Simulation summary

Task: estimate the r2SCAN result for the (102) surface of Ba4SrAu3 in Cc (ending in Au over Ba4SrAu2 and, on the other side, ending in Ba4SrAu2 over Au).
Answer: mean surface energy 0.47 J/m² and mean tensile surface stress averaged over directions 0.3 N/m

Task: estimate the r2SCAN result for zincblende indium phosphide in F-43m, No. 216.
Answer: electronic permittivity by r2SCAN 9.62
In experiments on it, the electronic permittivity is 9.61.

Q: What does PET-OMat-S (machine-learned potential) give for Ta7Ge in Pm-3, No. 200 (on the lattice of V7Ge)?
A: The shear modulus (Hill average) is 171.1 GPa, the Young's modulus (Hill average) is 465.8 GPa, the elastic constant C11 is 861.1 GPa, the elastic constant C12 is 410.1 GPa, the elastic constant C44 is 142.0 GPa and the Poisson's ratio (Hill average) is 0.361.

Task: estimate the r2SCAN result for Dy2Co3Si5 in Ibam, No. 72.
Answer: mean Bader charge (Dy) 1.58 e, mean Bader charge (Co) -0.77 e and mean Bader charge (Si) -0.17 e

Task: estimate the r2SCAN+rVV10 result for Cs3SmU2S6 in C2/m, No. 12 (remark: 4f levels left out).
Answer: calculated band gap 0.0 eV

Task: estimate the r2SCAN+rVV10 result for the La4O4Se3(010)/BaAl2Te4(100) interface.
Answer: work of separation 0.474 J/m², shortest distance across 3.14 Å and interface dipole -1.28 eV

Q: What does r2SCAN give for Y2Cu in C2/m, No. 12?
A: The magnetic moment is 0.2 μB/atom.

Q: What does PBEsol give for wurtzite zinc selenide in P6_3mc, No. 186 (+3% uniaxial strain along [1-100])?
A: The energy relative to the unstrained cell is 4.298 meV/atom and the uniaxial stress, positive in tension is 2.333 GPa.